- barium monosilicide (space group Cmcm): r²SCAN volume per atom 32 Å3/atom [measured: volume 30.97 Å³/atom (diffraction)]
- Sc₃ZnN (space group Imma): r²SCAN volume per atom 17 Å3/atom
- Zr5CdPb3 (space group P63/mcm): r²SCAN volume per atom 23 Å3/atom
- W2Ni8Pt (space group C2/m): r²SCAN volume per atom 12 Å3/atom
- LaScAg2Cd2Sb4 (space group P3m1): HSE volume per atom 27 Å3/atom
- Ca₃Ag₄In₄ (space group Immm): r²SCAN volume per atom 24 Å3/atom
- Ca₂RhPdGa (space group Imm2): HSE volume per atom 21 Å3/atom
- cubic monocalcium silicate perovskite (space group Pm3̄m): PET-OMat-S (machine-learned potential) volume per atom 9 Å3/atom [measured: CaSiO3 (P-1): volume 12.18 Å³/atom (diffraction)]
- CsAgHfSe₃ (space group P2₁/m): r²SCAN+rVV10 volume per atom 28 Å3/atom
- MoPt (space group P4/mmm): r²SCAN volume per atom 15 Å3/atom
- CaLaIn₄ (space group F4̄3m): HSE volume per atom 27 Å3/atom
- KBaBi (space group P63/mmc): r²SCAN+rVV10 volume per atom 40 Å3/atom
- Ni8Sn (space group I4/mmm): r²SCAN volume per atom 11 Å3/atom
- 15R-ZnS (space group R3m): GGA-PBEsol volume per atom 19 Å3/atom [measured: volume 19.85 Å³/atom (15-layer polytype, diffraction)]
- HfTi5Fe6 (space group Cmmm): r²SCAN volume per atom 13 Å3/atom
- B2 ZrZn: r²SCAN+rVV10 volume per atom 18 Å3/atom [measured: volume 18.56 Å³/atom (diffraction)]
- Sr2AgTaO6 (space group P21/m): r²SCAN volume per atom 14 Å3/atom
- La₂BC (space group C2/m): r²SCAN+rVV10 volume per atom 24 Å3/atom
- Pt₂Ge₂TeS (space group P2₁), at 20 GPa: DFT-LDA volume per atom 17 Å3/atom
- Be3Hg3SeTe5 (space group P3m1): SCAN+rVV10 volume per atom 27 Å3/atom
- ScNi5As (space group P4/mmm): r²SCAN volume per atom 13 Å3/atom
- disodium tin hexahydroxide (space group R3̄): r²SCAN+rVV10 volume per atom 9 Å3/atom
- Cd₃SSe₂ (space group Cc): Stillinger-Weber (force field) volume per atom 27 Å3/atom
- TiV₂Tc₂ (space group R3̄m): r²SCAN volume per atom 14 Å3/atom
- Al₅NAs₂P₂ (space group R3m): N12 volume per atom 19 Å3/atom
- HfSnGeO₆ (space group P4₂nm), treated as non-magnetic: r²SCAN+U+rVV10 volume per atom 11 Å3/atom
- MgInGa₄ (space group Immm): r²SCAN volume per atom 20 Å3/atom
- Zr2RhCu (space group P21/m): r²SCAN volume per atom 18 Å3/atom
- Sr₂IrAgAl₄ (space group Amm2): r²SCAN volume per atom 23 Å3/atom
- Sc₄Te₅Se (space group C2): OFR2 volume per atom 29 Å3/atom
- Ga₅AlN₃As₃ (space group P3m1), -2.4% biaxial strain parallel to (0001): GGA-PBEsol volume per atom 16 Å3/atom
- Sc₂Fe (space group C2/m): r²SCAN volume per atom 20 Å3/atom